First-principles data

Ca<sub>3</sub>YTi<sub>4</sub>O<sub>12</sub> in No. 229; r²SCAN+rVV10; net spin moment: 0.0 Bohr magnetons per atom
Zr<sub>2</sub>Co<sub>3</sub>Cu<sub>4</sub> in No. 69; DFT (r2SCAN); net spin moment: 0.4 Bohr magnetons per atom
InSnSiSb in Pc; r²SCAN+rVV10; net spin moment: 0.0 Bohr magnetons per atom
Ru2Cu7Al3 in I-4m2; DFT (PBEsol); net spin moment: 0.0 Bohr magnetons per atom
Ce<sub>5</sub>NpN<sub>6</sub> in No. 12; DFT (r2SCAN); net spin moment: 0.6 Bohr magnetons per atom
pyrite-type MgTe2 in Pa-3; r²SCAN+rVV10; net spin moment: 0.0 Bohr magnetons per atom
Zr<sub>4</sub>Pt<sub>4</sub>In<sub>3</sub>Te in No. 215; DFT (r2SCAN); net spin moment: 0.0 Bohr magnetons per atom
Ba2Mg2MnF10 in C2/m; r²SCAN+U (remark: the magnetic order is undecided); net spin moment: 0.3 Bohr magnetons per atom
NiCuAl<sub>3</sub> in No. 156; DFT (PBEsol); net spin moment: 0.0 Bohr magnetons per atom
AlB2-type MnB<sub>2</sub>; PBEsol+SOC; net spin moment: 0.0 Bohr magnetons per atom [experiment: saturation moment per atom 0.19 μB (per Mn atom, corrected for Mn3B4 impurity)]
TaRu<sub>2</sub>Fe in No. 225, (110) slab, 8.6-Å-thick slab; DFT-LDA; net spin moment: 0.9 Bohr magnetons per atom
HfCo5Al4 in P4/mmm; DFT (r2SCAN); net spin moment: 0.0 Bohr magnetons per atom
Hf<sub>5</sub>FeOs<sub>2</sub>O in No. 123; DFT (r2SCAN) (remark: the magnetic order is undecided); net spin moment: 0.0 Bohr magnetons per atom
ZnBe3Te4 in C2; DFT (r2SCAN); net spin moment: 0.0 Bohr magnetons per atom
Ba<sub>2</sub>Pd<sub>7</sub> in No. 166; DFT (r2SCAN); net spin moment: 0.0 Bohr magnetons per atom
Fe<sub>2</sub>Pt<sub>2</sub>PdNi<sub>2</sub> in No. 12, +1% [001] uniaxial strain, lateral dimensions fixed; DFT (PBEsol); net spin moment: 1.2 Bohr magnetons per atom
Cr<sub>2</sub>Te<sub>3</sub> in No. 163; DFT (r2SCAN); net spin moment: 1.2 Bohr magnetons per atom [experiment: net moment 0.8 μB/atom (from magnetisation measurements)]
Gd<sub>2</sub>C in No. 166; DFT (r2SCAN); net spin moment: 5.2 Bohr magnetons per atom [experiment: saturation moment per atom 5.2 μB (anti-CdCl2-type layered rhombohedral, single crystal, 2 K, vibrating sample magnetometry)]
CoPTe in P213; DFT (r2SCAN); net spin moment: 0.0 Bohr magnetons per atom
FeGa in No. 191; DFT (r2SCAN); net spin moment: 0.0 Bohr magnetons per atom
MnTe2 in Cmce, -0.8% biaxial strain in the (001) plane; r²SCAN+rVV10; net spin moment: 1.1 Bohr magnetons per atom
Hf<sub>4</sub>MoAu<sub>3</sub> in No. 123; DFT (r2SCAN); net spin moment: 0.0 Bohr magnetons per atom
MgNpS<sub>3</sub> in No. 11; DFT (r2SCAN); net spin moment: 0.0 Bohr magnetons per atom
Fe<sub>2</sub>RhAu in No. 139; DFT (r2SCAN); net spin moment: 1.8 Bohr magnetons per atom